Simulation summary

| Formula | Space group | Case | Method | Remark | Result | experiment |
|---|---|---|---|---|---|---|
| Cs6Pb2O5 | P-1 | - | r²SCAN+rVV10 | - | atomic volume 28 Å³/atom | - |
| half-Heusler NbRuSb | - | hole transport | HSE06 + SOC | - | peak relaxation-time-normalized power factor at 300 K 26 ×10¹⁰ W/(m K² s); peak relaxation-time-normalized power factor at 600 K 73 ×10¹⁰ W/(m K² s); peak relaxation-time-normalized power factor at 900 K 130 ×10¹⁰ W/(m K² s) | - |
| D022 TaAl3 | - | - | r2SCAN | - | a-axis length 3.836 Å; c 8.505 Å; calculated density 6.951 g cm⁻³; mean NN distance 2.712 Å | a = 3.842, c = 8.553 Å (diffraction), density 7.02 g/cm³ (298 K) |
| Ti4AlO2S | P-6m2 | - | r2SCAN | - | atomic volume 12 Å³/atom | - |
| PbYb2S4(102) slab | Pnma | terminated by Pb2S over S | r²SCAN+rVV10 | - | WF 4.7 eV | - |
| MgCr2Pt8Cu | P4/mmm | - | r2SCAN | - | maximum local moment m_max 3.13 μB; magnetization 0.00 T; absolute spin polarisation at the Fermi level 0.00 %; energy of the lowest non-ferromagnetic order relative to the ferromagnetic state -16 meV per magnetic atom | - |
| Zn3N2 | R-3m | - | r2SCAN | - | atomic volume 13 Å³/atom | - |
| TiP-type HfP | - | electrons in the conduction band | r²SCAN + SOC | The undoped crystal's own electrons and holes change the coefficient by 10 μV/K or more up to 10²¹ per cm³ at 300 K, up to 10²¹ at 600 K and up to 10²¹ at 900 K, and the second set's often at heavier doping and lower temperature too. Those values hang on the overlap, and on giving electrons and holes the same relaxation time. r2SCAN can close a real gap | Seebeck coefficient S at T = 300 K and doping concentration 1e+20 cm⁻³ -16 uV/K; Seebeck coefficient S at T = 300 K and doping concentration 1e+21 cm⁻³ -15 uV/K | - |
| BeZnSn2As4 | I-4 | - | r2SCAN | - | ordinary index of refraction n_o (E ⊥ c) 3.538; index of refraction for c-polarized light 3.475 | - |
| BaCu2Zn9 | I4_1/amd | - | r2SCAN | - | energy width ΔE of the hyperbolic window 0.00 eV; mean ε2 over 800–2500 nm (interband only, no Drude term) 51 | - |
| LiEuYSe3 | C2/m | - | r2SCAN | - | NN Li–Se separation 2.59 Å; NN Y–Se separation 2.83 Å; NN Eu–Se separation 3.07 Å | - |
| WMoN | P4/nmm | - | r²SCAN+SOC | - | density of states within about 0.2 eV of the Fermi energy 0.397 states/eV per atom | - |
| Ba2IrO4(100) slab | I4/mmm | 6.0 Å slab | SCAN+rVV10 | - | density of states within about 0.2 eV of the Fermi energy 0.804 states/eV per atom | - |
| InGaZnO4 | P2/m | silicon-lithium pair (Si_Ga–Li_Zn), ordered mixed crystal | PBE0 | - | (+1/0) defect level above the top of the valence band 0.78 eV | - |
| o-DyMnO3 | - | - | r²SCAN+U | - | dω_max/dP 4.3 cm-1/GPa; mode Grüneisen parameter of the highest-frequency phonon 1.21; minimum mode Grüneisen parameter for frequencies at or above 50 cm-1 0.45; K 175 GPa | bulk modulus 192 GPa (orthorhombic, 298 K, Birch-Murnaghan fit, K0' free, high-pressure synchrotron XRD) |
| Ca2Pd2Bi | Immm | - | r2SCAN | - | density of states at the Fermi energy 0.37 per eV per atom | - |